Computed values

| Compound | Space group | System | Method | Remark | Result | experiment |
|---|---|---|---|---|---|---|
| Fr2SeBr4 | I4/mmm | - | DFT-HSE06 | - | computed minimum direct band gap 2.97 eV; computed band gap with SOC 2.91 eV; computed minimum direct band gap with spin-orbit coupling 2.95 eV | - |
| CaMn2Sb2 (calcium manganese antimonide) | P-3m1 | - | DFT-HSE06 | - | computed minimum direct band gap 1.94 eV; computed band gap with SOC 0.74 eV | - |
| LiAgPbI4 (lithium silver lead iodide) | Imma | - | r2SCAN+rVV10 | - | computed minimum direct band gap 2.98 eV; computed band gap with SOC 2.22 eV | - |
| InUCl6 (indium uranium chloride) | R-3 | - | DFT-HSE06 | - | computed minimum direct band gap 2.42 eV | - |
| Ba3TeSe2 | Immm | - | r2SCAN+rVV10 | - | computed minimum direct band gap 2.31 eV; computed band gap with SOC 1.87 eV | - |
| CuScTe2 (copper scandium telluride) | R3m | - | r2SCAN+rVV10 | - | computed minimum direct band gap 0.81 eV; computed band gap with SOC 0.00 eV | - |
| Na3CeU2N6 (sodium cerium uranium nitride) | C2/m | - | DFT-HSE06 | - | computed minimum direct band gap 2.46 eV | - |
| Bi4Ir2O11 (bismuth iridium oxide) | P-1 | - | DFT-HSE06 | - | computed minimum direct band gap 0.98 eV | - |
| orthorhombic CsPbBr3 | Pnma | on the r2SCAN+rVV10 structure | DD-r2SCANH with spin-orbit coupling | - | computed minimum direct band gap 2.33 eV | - |
| monoclinic LiBO2 | - | - | DFT-HSE06 | - | computed minimum direct band gap 7.46 eV; computed band gap with SOC 7.46 eV | optical gap = 7.56 eV (vacuum-UV transmission cutoff) |
| CdAl2Se2S2 | C2 | - | DFT-HSE06 | - | computed minimum direct band gap 3.41 eV; computed band gap with SOC 3.33 eV | - |
| NaSnO(AsO4) | C2/c | - | DFT-HSE06 | - | computed minimum direct band gap 4.17 eV; computed band gap with SOC 4.17 eV; computed minimum direct band gap with spin-orbit coupling 4.17 eV | - |
| LiGeSbSe3 | P3m1 | - | DFT-HSE06 | - | computed minimum direct band gap 0.97 eV | - |
| orthorhombic LaRhO3 | - | - | DFT-r2SCAN | - | computed minimum direct band gap 0.84 eV | band gap = 1.35 eV |
| LiMgAlH6 (lithium magnesium aluminum hydride) | P4_2nm | - | DFT-HSE06 | - | computed minimum direct band gap 4.96 eV; computed band gap with SOC 4.75 eV | - |
| K2LiCoH6 (potassium lithium cobalt hydride) | P-3m1 | - | DFT-HSE06 | - | computed minimum direct band gap 4.58 eV | - |
| Rb3NdDy2S6 | C2/m | - | DFT-HSE06 | 4f levels left out | computed minimum direct band gap 3.53 eV | - |
| Li2DyIO6 | R-3 | - | DFT-HSE06 | 4f levels left out | computed minimum direct band gap 5.11 eV; computed band gap with SOC 4.90 eV; computed minimum direct band gap with spin-orbit coupling 5.11 eV | - |
| C7H14O6 | C2 | - | r2SCAN+rVV10 | - | computed minimum direct band gap 5.39 eV | - |
| K2Cd3SnP4 | Cm | - | HSEsol | - | computed minimum direct band gap 0.12 eV; computed band gap with SOC 0.12 eV; density ρ 4.33 g/cm^3; energy above the convex hull of competing phases -7 meV per atom | - |
| Rb2Mn3Br8 (rubidium manganese bromide) | R-3m | - | DFT-HSE06 | - | computed minimum direct band gap 4.21 eV | - |
| C5H4CoNO3P | P2_1/c | - | DFT-HSE06 | - | computed minimum direct band gap 3.85 eV | - |
| intermetallic Fr4CdBi2 | R-3m | - | DFT-HSE06 | - | computed minimum direct band gap 0.85 eV; computed band gap with SOC 0.34 eV; computed minimum direct band gap with spin-orbit coupling 0.34 eV | - |
| Ba3MnTa2O9 (barium manganese tantalum oxide) | P-3m1 | - | r2SCAN+U | - | computed minimum direct band gap 2.70 eV | - |
| Fr2PuO5 (francium plutonium oxide) | P4/mmm | - | DFT-HSE06 | - | computed minimum direct band gap 2.24 eV; computed band gap with SOC 1.52 eV; computed minimum direct band gap with spin-orbit coupling 1.70 eV | - |
| Cu3Mn3O8 (copper manganese oxide) | P4_332 | - | r2SCAN+U | - | computed minimum direct band gap 0.11 eV | - |
| Fr2Li3I5 (francium lithium iodide) | C2/m | - | r2SCAN+rVV10 | - | computed minimum direct band gap 4.26 eV; computed band gap with SOC 3.98 eV; computed minimum direct band gap with spin-orbit coupling 3.98 eV | - |
| YSbO3 | R-3 | - | DFT-HSE06 | - | computed minimum direct band gap 5.02 eV; computed band gap with SOC 4.74 eV; density ρ 3.30 g/cm^3; energy above the convex hull of competing phases 139 meV per atom | - |
| marcasite-type OsTe2 | - | - | DFT-HSE06 | - | computed minimum direct band gap 1.59 eV; computed band gap with SOC 1.06 eV; computed minimum direct band gap with spin-orbit coupling 1.63 eV | - |
| GdErCl6 (gadolinium erbium chloride) | C2 | - | DFT-HSE06 | 4f levels left out | computed minimum direct band gap 5.93 eV | - |
| CdAlSbTe | Pmn2_1 | - | HSE06+D3 | - | computed minimum direct band gap 2.06 eV; computed band gap with SOC 1.83 eV; density ρ 5.30 g/cm^3; energy above the convex hull of competing phases 7 meV per atom | - |
| BaLa2Se4 (barium lanthanum selenide) | I-42d | - | DFT-HSE06 | - | computed minimum direct band gap 2.61 eV; density ρ 6.09 g/cm^3; energy above the convex hull of competing phases 12 meV per atom | - |